Calculated properties

| formula | symmetry | system | theory | volume at 300 K from SCPH with a machine-learned potential [Å³/atom] | SCPH vibrational entropy S_vib at 300 K (MLIP) [J/(mol K)] | expt. |
|---|---|---|---|---|---|---|
| Sr3As4 | Fdd2 | temperature: 300 | PET-OMAD, anharmonic (SCPH), at 300 K, on a structure that the potential relaxed and DFT didn't | 28.13 | 282.1 | volume = 28.30 Å³/atom (diffraction) |
| Tl2RhIrS4 | P-3m1 | temperature: 300 | PET-OMAD, anharmonic (SCPH), at 300 K, on a structure that the potential relaxed and DFT didn't | 19.98 | 287.2 | - |
| InAgS2 | R-3m | temperature: 300 | PET-MAD, anharmonic (SCPH), at 300 K, on a structure that the potential relaxed and DFT didn't | 20.30 | 151.6 | volume = 19.76 Å³/atom (diffraction) |
| ordered Rb0.75Li0.25Br | R-3c | temperature: 300 | PET-MAD, anharmonic (SCPH), at 300 K, on a structure that the potential relaxed and DFT didn't | 38.69 | 100.4 | - |
| NdRu3B2 | P6/mmm | temperature: 300 | PET-OMat, anharmonic (SCPH), at 300 K, on a structure that the potential relaxed and DFT didn't | 13.71 | 169.2 | volume = 13.32 Å³/atom (diffraction) |
| ScAlN2 | Pna21 | temperature: 300 | PET-MAD, anharmonic (SCPH), at 300 K, on a structure that the potential relaxed and DFT didn't | 12.28 | 54.0 | - |